| Formula | Symmetry | Case | observed | Method | Result |
|---|---|---|---|---|---|
| B2KO6Sb | R-3, No. 148 | - | - | DFT (r2SCAN) | net magnetization 0.00 μ_B/atom |
| FLaO5Ti2 | Cm, No. 8 | - | - | DFT-PBEsol | heat of formation -3.37 eV atom⁻¹ |
| Li3PS4 | P63mc | - | - | DFT (r2SCAN) | volumetric mass density 1.89 g/cm³; cohesive energy (E_coh) 3.55 eV atom⁻¹ |
| Ac2TiGe2O9 | I222 | start: r²SCAN | - | G0W0 from r²SCAN | minimum direct G0W0 band gap (r2SCAN starting point) 3.80 eV; r2SCAN-based G0W0 direct–fundamental gap difference 0.00 eV |
| Co3CuGaSe5 | C222, No. 21 | - | - | DFT (r2SCAN) | volumetric mass density 5.48 g/cm³; cohesive energy (E_coh) 3.77 eV atom⁻¹ |
| B3NiV | Cmcm, No. 63 | - | - | DFT (r2SCAN) | atomic volume 7.8 Å³ per atom |
| ordered Na0.5Li0.5N | P63/mmc, No. 194 | - | - | DFT (r2SCAN) | heat of formation -0.27 eV atom⁻¹ |
| AgHgInI6 | C2 | - | - | DFT-PBE | heat of formation -0.39 eV atom⁻¹ |
| LaCrTeO6 | P-31c | - | - | r²SCAN+rVV10 | volumetric mass density 5.76 g/cm³; E_hull (compound itself excluded from the hull) -24 meV per atom; cohesive energy (E_coh) 5.46 eV atom⁻¹ |
| Mg2PdPt4Zn3 | Pmmm, No. 47 | - | - | DFT (r2SCAN) | heat of formation -0.74 eV atom⁻¹ |
| CaAc2GeO6 | R-3 | - | - | hybrid DFT (HSE06) | heat of formation -2.92 eV atom⁻¹ |
| CsF2HO2Tc | P21/m, No. 11 | - | - | DFT (r2SCAN) | site magnetic moment (max.) 1.23 Bohr magnetons; saturation magnetization 0.00 T |
| AlSb | Pmmn, No. 59 | - | - | DFT-PBEsol | electron-phonon coupling strength λ 1.259; electron mean free path at 300 K 3.643 nm |
| Co20Mn3P6 | Fm-3m, No. 225 | - | - | DFT-PBE | largest on-site spin moment 3.570 Bohr magnetons |
| ordered MnSe0.75S0.25 | Pm-3m, No. 221 | - | - | r²SCAN+rVV10 | heat of formation -0.93 eV atom⁻¹ |
| B2 LuPd | - | - | volume 20.04 Å³/atom (diffraction) | DFT (r2SCAN) | atomic volume 20.1 Å³ per atom |
| CaAsS3 | P21/c | - | - | DFT (r2SCAN) | heat of formation -1.01 eV atom⁻¹ |
| AlPO4 | I-4 | at 12 GPa | AlPO4 (phase not stated) at ambient pressure: optical gap 8.1 eV | HSE06@PBE | calculated band gap E_g 8.16 eV |
| AlB2N3 | I-4m2 | +1% biaxial strain in the (100) plane | - | DFT (LDA) | atomic volume 7.3 Å³ per atom |
| GaLiO4Zn2 | Cmc21, No. 36 | - | - | r²SCAN+U, scaled to measurement | r²SCAN+U emission energy E_em of Mn²⁺ 2.41 eV |
| Cu3Nb | Pm-3m, No. 221 | - | - | DFT-PBEsol | min. optical phonon freq. at Γ (imag. as negative) 89.03 1/cm |
| Ge2Si4W3 | C2/m, No. 12 | - | - | PET-OMat-S (machine-learned potential) | atomic volume 14.3 Å³ per atom |
| Al3As2Ge5Si2 | P-4m2, No. 115 | - | - | DFT (r2SCAN) | atomic volume 22.5 Å³ per atom |
| IrRu2 | P-3m1, No. 164 | - | - | LDA+SOC | density of states within about 0.2 eV of the Fermi energy 0.922 states/eV per atom; ⟨v_F⟩ 5.860 10⁵ m/s |